Computed values

monoclinic GaMoO2 in #13
functional: r2SCAN+U
volume: 13 A^3/atom

monoclinic SrIn2PaI8 in #10
functional: r2SCAN+rVV10
volume: 46 A^3/atom

AuGaO2 in R-3m
functional: r²SCAN
volume: 12 A^3/atom

monoclinic TaPt5 in #12
functional: MACE-MPA-0 (machine-learned potential)
volume: 16 A^3/atom

triclinic Li12OsMo5O24 in #1
functional: HSE06
volume: 13 A^3/atom

orthorhombic SrNi10As6 in #62
functional: r²SCAN
volume: 14 A^3/atom

orthorhombic BaCa2Ga2Ge2 in #71
functional: r²SCAN
volume: 26 A^3/atom

cubic NaBaTiBiO6 in #216, +1% biaxial strain in the (001) plane
functional: r²SCAN
volume: 14 A^3/atom

orthorhombic LiCe3S6 in #36
functional: r²SCAN
volume: 24 A^3/atom

cubic PdSi2 in #225
functional: r²SCAN
volume: 16 A^3/atom

rhombohedral InTe in #160, -1.5% biaxial strain in the (0001) plane
functional: rev-vdW-DF2
volume: 35 A^3/atom
experimental value: unstrained InTe (Fm-3m): volume = 29.22 Å³/atom (diffraction)

tetragonal Mg2NbAg3 in #123
functional: r²SCAN
volume: 18 A^3/atom

cubic Ba6Sr2Pt in #225
functional: r²SCAN
volume: 58 A^3/atom

rock-salt SrTe in Fm-3m
functional: r2SCAN+rVV10
volume: 37 A^3/atom

rhombohedral CsBrCl2 in #166
functional: PET-MAD-S 1.6 (machine-learned potential)
volume: 34 A^3/atom

tetragonal ZnAl2GeN4 in #121
functional: r2SCAN+SOC
volume: 11 A^3/atom